Calculated properties

r²SCAN predicts that ScTiGe [I4/mmm] has a computed band-gap energy of 0.00 eV.
r²SCAN+D3(BJ) predicts that SnZnSe2 [R3m] (at a pressure of 1 GPa) has a computed band-gap energy of 0.64 eV.
HSE06 gives Fr2MnV2O6Br2 [Cmm2] a computed band-gap energy of 3.20 eV.
r²SCAN predicts that VW [Imma] has a computed band-gap energy of 0.00 eV.
an optimally tuned hybrid with spin-orbit coupling predicts that Cu3PS4 [Pmn21] has a computed band-gap energy of 2.36 eV.
HSE06 gives NbAuAl [P63/mmc] a computed band-gap energy of 0.00 eV.
HSE06 gives Na2CuGaF6 [C2/m] (on the lattice of Ag2CuGaF6) a computed band-gap energy of 4.18 eV.
HSE06 gives Cs3Bi [Fm-3m] a computed band-gap energy of 0.96 eV. Experimentally, it has a band gap of 0.55 eV (β).
HSE06 gives chromium tantalate [Pmmm] a computed band-gap energy of 0.00 eV. Experiment gives CrTaO4 (alloy, P42/mnm) a band gap of 2.82 eV (UV-vis diffuse reflectance).
r²SCAN+rVV10 predicts that Sn2WO5 [P21/c] has a computed band-gap energy of 2.21 eV.
HSE06 gives Mg8Zn8Sn8Ge8AsN31 [P1] a computed band-gap energy of 2.05 eV.
HSE06 gives Pb3SI3Br [P21/m] a computed band-gap energy of 2.59 eV.